Calculated properties

* zinc aluminum tin arsenide ZnAl2SnAs4 (space group I-4), temperature: 300: self-consistent phonons (a learned potential corrected by r2SCAN, on DFT's structure as the potential relaxed it when warm) vibrational free energy at 300 K by SCPH in a potential corrected to r2SCAN -12.7 meV per atom, vibrational entropy at 300 K by SCPH in a potential corrected to r2SCAN 250.4 J/(mol K), temperature from which it is stable by SCPH in a potential corrected to r2SCAN 0.0 K
* SrCaFe4As4 (space group Cmmm): DFT (PBEsol) mean linear thermal expansion coefficient at 300 K 15.30 10⁻⁶/K, mean Grüneisen parameter at 300 K 1.563, heat capacity at constant pressure at 300 K 237.1 J/(mol K), entropy at 298.15 K 292.3 J/(mol K)
* zinc-blende CdS (space group F-43m): DFT (PBEsol) mean linear thermal expansion coefficient at 300 K 3.708 10⁻⁶/K, mean Grüneisen parameter at 300 K 0.445, heat capacity at constant pressure at 300 K 46.32 J/(mol K), entropy at 298.15 K 72.50 J/(mol K) [experiment: CdS (P63mc): Grüneisen parameter 0.61 (298 K), heat capacity 48.68 J/(mol K) (298.15 K), standard entropy 17 cal/(mol K) (298.16 K); CdS (phase not stated): linear thermal expansion coefficient 4.2 10⁻⁶/K (polycrystal, 300 K, pressed)]
* LuN (space group Fm-3m): DFT (PBEsol) mean linear thermal expansion coefficient at 300 K 8.004 10⁻⁶/K, mean Grüneisen parameter at 300 K 1.697, heat capacity at constant pressure at 300 K 41.78 J/(mol K), entropy at 298.15 K 46.92 J/(mol K)
* BaTa2O6 (space group Fm-3m): PET-MAD, quasi-harmonic to first order, at constant pressure (on a structure that the potential relaxed and DFT didn't) heat capacity at constant pressure at 300 K by a learned potential 183.6 J/(mol K)
* lithium scandium nickel hydride LiScNi2H6 (space group Fm-3m): PET-OMat, quasi-harmonic to first order, at constant pressure (on a structure that the potential relaxed and DFT didn't) heat capacity at constant pressure at 300 K by a learned potential 145 J/(mol K)
* lanthanum palladium antimonide LaPdSb (space group F-43m), element: Pd: r2SCAN, harmonic, at constant volume harmonic heat capacity at 298 K by r2SCAN 73.2 J/(mol K)
* sodium platinum arsenide Na2PtAs2 (space group Cmcm), temperature: 600: PET-OMat, anharmonic (SCPH), on a structure that the potential relaxed and DFT didn't vibrational entropy at 600 K by SCPH in a learned potential 294.5 J/(mol K), temperature from which it is stable by SCPH in a learned potential 0.0 K
* zinc-blende GaSb (space group F-43m): PET-OMAD-S (machine-learned potential) mean linear thermal expansion coefficient at 300 K 6.750 10⁻⁶/K, mean Grüneisen parameter at 300 K 0.698, heat capacity at constant pressure at 300 K 47.88 J/(mol K), entropy at 298.15 K 78.62 J/(mol K) [experiment: linear thermal expansion coefficient 6.3 10⁻⁶/K (zincblende, 293 K), Grüneisen parameter 0.75 (high-temperature value, thermal expansion), heat capacity 48.5 J/(mol K) (298.15 K), standard entropy 77.4 J/(mol K) (298 K)]
* Li3Al2 (space group R-3m): DFT (PBEsol) lowest optical phonon at the zone centre (negative if imaginary) 210.1 cm⁻¹, mean linear thermal expansion coefficient at 300 K 23.80 10⁻⁶/K, thermal expansion coefficient across the c axis at 300 K 20.84 10⁻⁶/K, thermal expansion coefficient along the c axis at 300 K 29.71 10⁻⁶/K, mean Grüneisen parameter at 300 K 1.248, heat capacity at constant pressure at 300 K 110.70 J/(mol K)
* Ca2Pd2Cd intermetallic (space group Immm): PET-OMAD-S (machine-learned potential) lowest optical phonon at the zone centre (negative if imaginary) 67.61 cm⁻¹, mean linear thermal expansion coefficient at 300 K 13.67 10⁻⁶/K, mean Grüneisen parameter at 300 K 1.403, heat capacity at constant pressure at 300 K 122.70 J/(mol K), entropy at 298.15 K 201.95 J/(mol K)
* radium gallium rhenium nitride RaGaReN4 (space group I-4), temperature: 300: self-consistent phonons (a learned potential corrected by r2SCAN, on DFT's structure as the potential relaxed it when warm) vibrational free energy at 300 K by SCPH in a potential corrected to r2SCAN 25.7 meV per atom, vibrational entropy at 300 K by SCPH in a potential corrected to r2SCAN 175.7 J/(mol K), anharmonicity σ, without zero-point motion, at 300 K by SCPH in a potential corrected to r2SCAN 0.23
* bcc Na, under 6 GPa: DFT-LDA mean linear thermal expansion coefficient at 300 K 18.09 10⁻⁶/K, mean Grüneisen parameter at 300 K 0.920, heat capacity at constant pressure at 300 K 24.62 J/(mol K), entropy at 298.15 K 39.13 J/(mol K) [experiment: Na (Im-3m) at ambient pressure: linear thermal expansion coefficient 71 10⁻⁶/K (298 K, CRC Handbook value), Grüneisen parameter 1.25 (293 K, from expansion), standard entropy 12.2 cal/(mol K) (298 K, heat capacity integration); Na (bcc, Im-3m) at ambient pressure: heat capacity 28.24 J/(mol K) (298 K)]
* antifluorite Be2B: DFT (PBE) lowest optical phonon at the zone centre (negative if imaginary) 482.5 cm⁻¹, mean linear thermal expansion coefficient at 300 K 8.382 10⁻⁶/K, mean Grüneisen parameter at 300 K 1.125, heat capacity at constant pressure at 300 K 47.25 J/(mol K), entropy at 298.15 K 27.222 J/(mol K)
* hexagonal TiB2: PET-OMAD-S (machine-learned potential) mean linear thermal expansion coefficient at 300 K 5.548 10⁻⁶/K, mean Grüneisen parameter at 300 K 1.359, heat capacity at constant pressure at 300 K 44.43 J/(mol K), entropy at 298.15 K 28.107 J/(mol K) [experiment: linear thermal expansion coefficient 7.8 10⁻⁶/K, heat capacity 10.58 cal/(mol K) (298 K), standard entropy 28.49 J/(mol K) (AlB2 type, 298 K)]
* Ag3Pt intermetallic (space group Pm-3m): PET-OMAD-S (machine-learned potential) mean linear thermal expansion coefficient at 300 K 15.94 10⁻⁶/K, mean Grüneisen parameter at 300 K 2.766, heat capacity at constant pressure at 300 K 100.56 J/(mol K), entropy at 298.15 K 160.52 J/(mol K)